r2SCAN predicts that RbLiZn3O4 [Cm] has a bulk modulus of 94 GPa. r2SCAN predicts that cubic La₂O₃ [Ia3̄] has a bulk modulus of 119 GPa. When La2O3 (P-3m1) is measured, the bulk modulus is 102 GPa (powder, high-pressure X-ray diffraction). PBEsol predicts that Sr5Ca [P4/mmm] has a bulk modulus of 13 GPa. r2SCAN+U gives Sr4Fe3IrO12 [P4/m] a bulk modulus of 161 GPa. r2SCAN predicts that Co2Sn3S3 [R-3] has a bulk modulus of 99 GPa. PBEsol gives Al1 In1 P1 Sb1 [P4̄m2] a bulk modulus of 60 GPa. PET-OMAD-S (machine-learned potential) predicts that Nb2W [I4/mmm] has a bulk modulus of 185 GPa. r2SCAN predicts that Fe6 Ge16 Si3 [R3̄m] has a bulk modulus of 88 GPa. r2SCAN gives Al5 Co6 Ta1 [Cmmm] a bulk modulus of 184 GPa. r2SCAN predicts that Ag4 Au1 La5 [P4/mmm] has a bulk modulus of 58 GPa. revPBE+D3, Reuss's bound, as under hydrostatic pressure predicts that CeRhAs [Pnma] has a bulk modulus of 124 GPa. In the lab, it shows a bulk modulus of 70 GPa (250 K, synchrotron powder XRD in a diamond anvil cell to 2.5 GPa). r2SCAN gives Ag1 Mg15 [P6̄m2] a bulk modulus of 42 GPa.